First-principles data

Compound & Space group & Case & experimental value & Theory & Remark & Result \\
\hline
Ga₀.₂₅Al₀.₇₅N/GaN heterojunction on a (0001) GaN substrate & - & - & - & HSE06 + spin-orbit coupling & this method failed a lab check: barrier for holes & valence band lineup (first layer measured from the second layer) -0.415 eV \\
hexagonal MgCr₆P₄ & P6̄m2 & - & - & PBEsol+DMFT & - & largest screened d-shell local moment in the paramagnetic phase 0.663 Bohr magnetons; largest unscreened (instantaneous) d-shell local moment 2.037 Bohr magnetons \\
orthorhombic Hg(ClO₃)(OH) & Pbcm & - & - & r²SCAN+rVV10 & - & bandgap pressure coefficient αP 107 meV/GPa; calculated volumetric deformation potential of the energy gap -3.98 eV; calculated dE_g^dir/d ln V -4.29 eV; bulk modulus of elasticity 37.2 GPa \\
triclinic C₁₄H₁₆FN₅O₃ & P1̄ & - & - & HSE06 hybrid DFT & - & calculated band-gap energy 3.25 eV \\
erniggliite (Tl₂SnAs₂S₆) & - & 119Sn Mössbauer resonance & - & r²SCAN+rVV10 & - & Sn isomer shift δ (vs. CaSnO₃ or SnO₂) 1.27 mm/s; QS(Sn) 0.09 mm/s; EFG Vzz (Sn) -1.13 ×10²¹ V/m²; electric field gradient asymmetry η at the tin nucleus 0.00 \\
SnTeHBr & R3m & - & - & rVV10 & - & lowest zone-centre optic mode frequency (negative when imaginary) 21.50 cm^-1 \\
a-HfSiO (atomic ratio Hf:Si:O = 16.7:16.7:66.7) & - & Re(Hf), average over sites & - & HSE06 hybrid DFT & this method missed its lab check; a learned potential made the glass & +1 → 0 charge transition level above the valence band top, atoms fixed in the relaxed structure of charge state +1 4.57 eV; vertical trap depth below the conduction band edge for q = +1 → 0 1.36 eV; 0 → +1 charge transition level above the valence band top, atoms fixed in the relaxed structure of charge state 0 1.36 eV; vertical trap depth below the conduction band edge for q = 0 → +1 4.58 eV; 0 → -1 charge transition level above the valence band top, atoms fixed in the relaxed structure of charge state 0 5.54 eV; vertical trap depth below the conduction band edge for q = 0 → -1 0.40 eV \\
orthorhombic Cu₆ZnIn & Pmm2 & - & - & r2SCAN meta-GGA & - & lightness (L*) 91; a* coordinate in CIELAB color space 2; b* coordinate in CIELAB colour space 23; CIELAB chroma C* 24 \\
orthorhombic Ba₂MgSb₂ & Ibam & 300 K & - & r²SCAN+rVV10 & - & lattice thermal conductivity κL in the a direction 1.2 W/m·K; κph ∥ b 1.2 W/m·K; lattice thermal conductivity along the c axis 2.0 W/m·K \\
monoclinic CaAl₂SiO₆ & Cc & Al(Ca) & - & HSE06 hybrid DFT & - & transition level ε(0/+1) measured from the VBM 4.93 eV; transition level ε(0/+1) measured down from the CBM 1.71 eV; transition level ε(-1/0) measured from the VBM 5.59 eV; transition level ε(-1/0) measured down from the CBM 1.06 eV \\
tetragonal HoPO₄ & I4₁/amd & - & volume 11.86 Å³/atom (diffraction) & r²SCAN+D3 & - & mean atomic volume 11.7 Å³ per atom \\
2H-WSe2 & P63/mmc & B on Se's site & - & HSE06 hybrid DFT & - & emission linewidth at 300 K for electron capture by the 0 charge state 0.18 eV \\